compound	space group	theory	formation energy per atom [eV atom⁻¹]	expt.
Cs₂MoO₄ (dicesium molybdate)	Fd3̄m, No. 227	HSE06	-2.02	Cs2MoO4 (Pnma): formation enthalpy = -1514 kJ/mol (298.15 K, solution calorimetry)